Computed values

MoPd5Pt2 (Pbam, #55) | r²SCAN | nearest-neighbour Pd–Pt distance 2.70 angstrom | nearest-neighbour Mo–Pd distance 2.71 angstrom | nearest-neighbour Mo–Pt distance 2.71 angstrom | NN Pd–Pd separation 2.73 angstrom
Sc3ZrAu4 (R-3m, #166) | r²SCAN | main component Vzz of the EFG tensor at Zr -1.19 ×10²¹ V/m² | EFG asymmetry (Zr) 0.00 | Zr NQCC (absolute value) 5.08 MHz | frequency of the uppermost Zr NQR line 1.52 MHz
GdCuW2O8 (P-1, #2) | r²SCAN | bulk/shear modulus ratio 2.62 | speed of sound (longitudinal) 4.77 km/s | shear-wave speed cs 2.40 km/s | mean sound speed 2.69 km/s | Debye characteristic temperature 345 K | κL,min 0.99 W/(m K)
ScPSe2S2 (P-1), (010) surface, ending in Se over S, from the bulk band edges | HSE | CBM depth below vacuum 4.6 eV
ThAl4C4 (I4/m), electrons | r2SCAN with spin–orbit coupling (remark: The undoped crystal's own electrons and holes change the coefficient by 10 μV/K or more up to 10¹⁹ per cm³ at 300 K, up to 10²⁰ at 600 K and up to 10²⁰ at 900 K, and the second set's often at heavier doping and lower temperature too. Those values hang on the gap, and on giving electrons and holes the same relaxation time. r2SCAN usually makes a gap too narrow. HSE06 gives these bands a gap of 0.35 eV) | Seebeck coefficient at 600 K and a carrier concentration of 1e+18 cm⁻³ -93 μV K⁻¹ | Seebeck coefficient at 600 K and a carrier concentration of 1e+19 cm⁻³ -124 μV K⁻¹ | Seebeck coefficient at 600 K and a carrier concentration of 1e+20 cm⁻³ -192 μV K⁻¹ | Seebeck coefficient at 600 K and a carrier concentration of 1e+21 cm⁻³ -55 μV K⁻¹
Ba4PdP2 (I-42d) | HSE | theoretical direct band gap 0.99 eV | theoretical E_gap with SO coupling 0.99 eV
Rb2Ag4S3 (C2/m), P on S's site, site 4i at 0.03 0 0.77 | r2SCAN with HSE06 band edges | ε(-/0) − Ev 0.16 eV | Ec − ε(-/0) 0.78 eV
(01-12) BaLa2GeSe2 surface (P-3m1, #164) | r²SCAN | surface energy 0.5 J/m²
Ga2SeTe2 (R-3m) | optPBE-vdW | stiffness matrix element C33 32.04 GPa | stiffness matrix element C44 6.13 GPa | Voigt-Reuss-Hill Poisson ratio ν_VRH 0.375
Sr2Au15Sb2 (R-3m, #166) | r²SCAN | avg. Bader charge (Sr) 1.50 e | avg. Bader charge (Au) -0.24 e | avg. Bader charge (Sb) 0.30 e
Ni4Zn3In (R-3m, #166) | r²SCAN | V/N 12 Å3/atom
Al2SbAs (I-42d, #122) | r²SCAN | one-dimensional root-mean-square displacement of aluminum at 0 K 5.3 pm | one-dimensional root-mean-square displacement of aluminum at 300 K 9.6 pm | one-dimensional root-mean-square displacement of arsenic at 0 K 4.2 pm | one-dimensional root-mean-square displacement of arsenic at 300 K 8.9 pm | one-dimensional root-mean-square displacement of antimony at 0 K 3.8 pm | one-dimensional root-mean-square displacement of antimony at 300 K 9.1 pm
Mg3Ag12Al (P4/mmm, #123), neutral magnesium-site vacancy (site 2 of 2), 32-atom simulation cell, with respect to the elemental phases | MACE-MPA-0 (machine-learned potential) | defect formation energy 1.4 eV
amorphous Ge5S71Se24 | r2SCAN+rVV10 (remark: a learned potential made the glass) | optical dielectric constant 5.01 | static dielectric constant 5.54
Ru3PtAl4 (Pmmm, #47), aluminum-site gallium (next to 6 Al, 2 Pt and 6 Ru), substituted fraction x = 1/16 | HSE | substitutional energy 0.8 eV
Fe2Pd3Ni3 (Pmmm, #47) | HSE (remark: doubtful: it relaxed to a cell whose proportions differ from the given one's by over 8%) | D(E) averaged from about 0.2 eV below to about 0.2 eV above EF 0.294 states/eV per atom | spin polarisation of the electronic states near the Fermi level -27.16 % | VRH shear modulus G 64.65 GPa | Hill-averaged Young's modulus 169.1 GPa | largest on-site spin moment 3.632 μB | Voigt-Reuss-Hill Poisson ratio ν_VRH 0.307
VFeIrGa (F-43m, #216) | r²SCAN | stiffness coefficient c11 266 GPa | stiffness coefficient c12 188 GPa | stiffness coefficient c44 125 GPa
Ca2IrN2 (I4/mmm, #139) | r²SCAN (remark: metallic, and in good metals electrons carry most of the heat) | bulk/shear modulus ratio 1.67 | speed of sound (longitudinal) 5.18 km/s | shear-wave speed cs 2.99 km/s | mean sound speed 3.32 km/s | Debye characteristic temperature 391 K | κL,min 0.97 W/(m K)
LuIr2 (Fd-3m, #227) | GGA-PBEsol | V/N 17 Å3/atom [experiment: volume = 17.30 Å³/atom (diffraction)]
BaAuIn6 (P4/mmm, #123) | r²SCAN | optical absorption per unit volume of a small spherical particle in water between 400 and 700 nm 12 μm²/μm³ | optical absorption per unit volume of a small spherical particle in water between 700 and 1350 nm 4.9 μm²/μm³
Li4Y3PuTe8 (R-3m, #166) | r2SCAN+rVV10 | effective mass of electrons in the (001) plane 4.8 m_e | me*[001] 13 m_e
Ba3In4Bi4 (Immm, #71) | r2SCAN+rVV10 | density of states at the Fermi level with spin-orbit coupling 0.26 per eV per atom
FeAuF6 (R-3, #148), (10-10) plane strained biaxially by +1.6% | HSE | total magnetic moment per atom 0.4 μ_B/atom
BeIn2S4 (I-42m), at 300 K | r²SCAN | frequency at which the normalised accumulated lattice thermal conductivity reaches 50% 34 1/cm | frequency at which the normalised accumulated lattice thermal conductivity reaches 90% 74 1/cm
wurtzite AlN (P63mc), Hf on Al's site next to Zr on Al's site | HSE (remark: at or just beyond a band edge in HSE06) | ε(2-/-) − Ev 5.60 eV | Ec − ε(2-/-) 0.00 eV
Tl2PbZrS4 (C2/c, #15), calculated at 300 K | r2SCAN+rVV10 | lattice thermal conductivity along the a axis 0.83 W/(m K) | b-axis lattice thermal conductivity 1.0 W/(m K) | c-axis phonon thermal conductivity kph 0.99 W/(m K)
RbKCu2C4 (P-4m2, #115), 1/1 SL | HSE | calculated density 2.512 g/cm^3 | average nearest-neighbour interatomic distance 1.897 angstrom | unit-cell parameter a 4.934 angstrom | lattice parameter c 8.140 angstrom | K–neighbour distance averaged over the 8 closest atoms 3.182 angstrom | Rb–neighbour distance averaged over the 8 closest atoms 3.336 angstrom
(100) half-Heusler TiPdSn surface | r²SCAN | surface energy 1.7 J/m²
K2WBr4Cl2 (C2/m) | r2SCAN+U+rVV10 | mean W spin magnetic moment including the spin polarization it induces 2 μB
arsenic(III) telluride (P-3c1, #165) | r2SCAN+rVV10 | ΔHf 0.0 eV/atom [experiment: As2Te3 (C2/m): formation enthalpy = -38 kJ/mol]
Ti2NbZn3 (P4/mmm, #123) | DFT-LDA (remark: doubtful: it includes the strain energy of another functional's geometry) | ΔHf -0.2 eV/atom
Rb2K3LiO2Te (Pmm2) | GGA-PBEsol | V/N 30 Å3/atom